formula & space group & experiment & functional & result \\
\hline
HfRhSn & P$\bar{6}$2c, #190 & - & DFT (r2SCAN) & ρλ along the worst axis 86.5 ×10⁻¹⁶ Ω m² \\
SrBi2ZrO6 & R3 & - & DFT (r2SCAN) & V$_{zz}$(Sr) 7.32 ×10²¹ V/m²; EFG asymmetry (Sr) 0.00; Sr quadrupolar coupling constant C$_Q$ (absolute value) 54.0 MHz; highest-frequency Sr NQR line 9.00 MHz; V$_{zz}$(Zr) 6.78 ×10²¹ V/m²; EFG asymmetry (Zr) 0.00 \\
C2H9FeNO7P2 & P-1 & - & r²SCAN+U+rVV10 & shortest H–O bond length 0.98 Å; shortest N–H bond length 1.03 Å; shortest H–C bond length 1.09 Å; shortest C–O bond length 1.45 Å; shortest P–O bond length 1.51 Å; shortest Fe–O bond length 2.02 Å \\
MgZrPd$_2$Sb$_2$ & I$\bar{4}$2d, #122 & - & DFT (r2SCAN) & stiffness matrix element C$_{11}$ 159 GPa; stiffness matrix element C$_{12}$ 85.0 GPa; stiffness matrix element C$_{13}$ 82.2 GPa; stiffness matrix element C$_{33}$ 157 GPa; stiffness matrix element C$_{44}$ 58.2 GPa; stiffness matrix element C$_{66}$ 53.6 GPa \\
CuAl & P2/m & CuAl (C2/m): volume = 14.03 Å³/atom (diffraction) & r²SCAN+SOC & average volume per atom 13.2 Å^3/atom \\
Ba3U2O4N3 & Immm & - & DFT (r2SCAN) & total magnetic moment per atom 0.00 μB/atom \\
YGaTe$_3$ & Ama2, #40 & - & HSE06+SOC & Seebeck coefficient α at 600 K without doping -136 uV/K; Seebeck coefficient α at 900 K without doping -128 uV/K \\
Bi$_2$MnFeO$_6$(101) surface & P1, #1 & - & DFT (r2SCAN) & surface energy σ 0.72 J m-2 \\